DFT results

| Formula | Space group | System | Theory | Volume [Å³/atom] | experimental value |
|---|---|---|---|---|---|
| BeCsSe$_{3}$U | Cmcm | - | r2SCAN+rVV10 | 30.1 | - |
| Ni$_{4}$Si$_{3}$Ti | Cmm2 | - | OFR2 | 11.6 | - |
| rock-salt calcium oxide | Fm-3m | - | DFT-PBEsol | 13.6 | volume = 13.95 Å³/atom (298 K, diffraction) |
| KMg$_{2}$S$_{2}$ScSe$_{2}$ | P-3m1 | - | DFT (r2SCAN) | 24.7 | - |
| Hf$_{2}$MgN | C2/m | - | DFT-PBEsol | 16.9 | - |
| K$_{8}$O$_{8}$Rh$_{3}$ | C2/m | - | DFT (r2SCAN) | 20.8 | - |
| HfS$_{4}$Se$_{2}$V$_{2}$ | P-3m1 | - | r2SCAN+D3(BJ) | 20.2 | - |
| GaSi$_{2}$Y$_{6}$ | P-62m | - | DFT-PBEsol | 24.6 | - |
| AgMnO$_{3}$ | P-1 | - | r2SCAN+U | 11.2 | - |
| CrPt$_{9}$Ti$_{2}$ | P4/mmm | -2% biaxial strain in the (110) plane | MACE-MPA-0 (machine-learned potential) | 15.0 | - |
| AlAsGa$_{6}$Sb$_{6}$ | R3m | at 2 GPa | DFT (r2SCAN) | 27.2 | - |
| CoSeO4·5H2O | P-1 | - | r2SCAN+U | 9.0 | - |
| C$_{3}$H$_{9}$Cl$_{2}$N$_{5}$ | P-1 | - | r2SCAN+rVV10 | 10.3 | volume = 10.61 Å³/atom (293 K, diffraction) |
| LaZn$_{11}$ | I4$_{1}$/amd | - | DFT (r2SCAN) | 15.7 | - |
| ordered Cs$_{0.5}$Rb$_{0.5}$O | C222$_{1}$ | C2 order with 75% unlike pairs | hybrid DFT (HSE06) | 24.6 | - |
| Ag$_{2}$Cl$_{4}$Zn | I-4 | - | DFT (LDA) | 22.6 | - |